Compound  Symmetry  Theory  Remark  Result  lab value
BaPa2S6  P-31m  r2SCAN+rVV10 shifted to the HSE06 gap  -  RI (long-wavelength limit) 2.38; high-frequency dielectric constant 5.66; refractive index at 589 nm 2.57; long-wavelength Δn 0.197; 589 nm birefringence 0.271; Abbe number 7.9  -
As1 N1 Sr3  Imma  r2SCAN+rVV10 shifted to the HSE06 gap  -  RI (long-wavelength limit) 2.59; high-frequency dielectric constant 6.70; refractive index at 589 nm 2.93; long-wavelength Δn 0.018; 589 nm birefringence 0.003; direct absorption edge (α = 1 μm⁻¹) 1.78 eV  -
Mg1 O3 Po1  Pnma  r2SCAN shifted to the HSE06 gap + SOC  -  RI (long-wavelength limit) 2.34; high-frequency dielectric constant 5.49; refractive index at 589 nm 2.46; long-wavelength Δn 0.116; 589 nm birefringence 0.138; Abbe number 15  -
Er2CdS4 spinel  -  r2SCAN shifted to the HSE06 gap  4f levels left out  RI (long-wavelength limit) 2.33; high-frequency dielectric constant 5.44; refractive index at 589 nm 2.50; direct absorption edge (α = 1 μm⁻¹) 2.40 eV; calculated energy difference ΔE (absorption onset minus band gap) 0.30 eV; direct absorption edge (α = 10 μm⁻¹) 3.90 eV  -
rhombohedral bismuth iodide  -  r2SCAN+rVV10 shifted to the HSE06 gap  -  RI (long-wavelength limit) 2.63; high-frequency dielectric constant 6.90; refractive index at 589 nm 2.94; long-wavelength Δn 0.045; 589 nm birefringence 0.087; Abbe number 6.1  refractive index = 3.13 (single crystal, at 1000 nm), electronic permittivity = 6.4 (along c), size of the birefringence = 0.22 (single crystal, at 1200 nm, 295 K, uniaxial negative)
KHoW2O8  C2/c  r2SCAN shifted to the HSE06 gap  -  RI (long-wavelength limit) 2.06; high-frequency dielectric constant 4.23; refractive index at 589 nm 2.11; long-wavelength Δn 0.048; 589 nm birefringence 0.051; Abbe number 31  -
Sr(BrO3)2·H2O  C2/c  r2SCAN shifted to the HSE06 gap  -  RI (long-wavelength limit) 1.77; high-frequency dielectric constant 3.13; refractive index at 589 nm 1.80; long-wavelength Δn 0.124; 589 nm birefringence 0.133; Abbe number 41  -
Ge2 In1 K1 O6  C2/c  r2SCAN shifted to the HSE06 gap  -  RI (long-wavelength limit) 1.76; high-frequency dielectric constant 3.11; refractive index at 589 nm 1.79; long-wavelength Δn 0.023; 589 nm birefringence 0.024; Abbe number 42  -
Li2LaPuO2Se2  P4mm  r2SCAN shifted to the HSE06 gap  -  RI (long-wavelength limit) 2.18; high-frequency dielectric constant 4.76; refractive index at 589 nm 2.26; long-wavelength Δn 0.097; 589 nm birefringence 0.130; direct absorption edge (α = 1 μm⁻¹) 2.65 eV  -
Y2(CN2)3  R-3c  r2SCAN shifted to the HSE06 gap  -  RI (long-wavelength limit) 1.89; high-frequency dielectric constant 3.55; refractive index at 589 nm 1.94; long-wavelength Δn 0.564; 589 nm birefringence 0.625; Abbe number 24  -
Sr3Sc2Ge3O12  Ia-3d  r2SCAN shifted to the HSE06 gap  -  RI (long-wavelength limit) 1.82; high-frequency dielectric constant 3.31; refractive index at 589 nm 1.84; Abbe number 48; direct absorption edge (α = 1 μm⁻¹) 5.43 eV; calculated energy difference ΔE (absorption onset minus band gap) 0.19 eV  -
potassium orthogermanate  P2_1/c  r2SCAN shifted to the HSE06 gap  -  RI (long-wavelength limit) 1.61; high-frequency dielectric constant 2.59; refractive index at 589 nm 1.63; long-wavelength Δn 0.011; 589 nm birefringence 0.012; Abbe number 41  -
C1 Gd3 I3  P2_1/m  r2SCAN+rVV10 shifted to the HSE06 gap  -  RI (long-wavelength limit) 5.84; high-frequency dielectric constant 34.1; refractive index at 589 nm 2.25; long-wavelength Δn 5.616; 589 nm birefringence 1.220; direct absorption edge (α = 1 μm⁻¹) 0.26 eV  -
In2 Ni1 Se4  P1  r2SCAN+rVV10 shifted to the HSE06 gap  -  RI (long-wavelength limit) 2.72; high-frequency dielectric constant 7.39; refractive index at 589 nm 3.17; long-wavelength Δn 0.173; 589 nm birefringence 0.152; direct absorption edge (α = 1 μm⁻¹) 1.83 eV  -
C10H9N3O2S  P-1  r2SCAN+rVV10 shifted to the HSE06 gap  -  RI (long-wavelength limit) 1.79; high-frequency dielectric constant 3.22; refractive index at 589 nm 1.84; long-wavelength Δn 0.146; 589 nm birefringence 0.155; Abbe number 22  -
Ba5In2P6  Pbam  r2SCAN+rVV10 shifted to the HSE06 gap  -  RI (long-wavelength limit) 3.06; high-frequency dielectric constant 9.33; refractive index at 589 nm 3.52; long-wavelength Δn 0.128; 589 nm birefringence 0.756; direct absorption edge (α = 1 μm⁻¹) 1.40 eV  -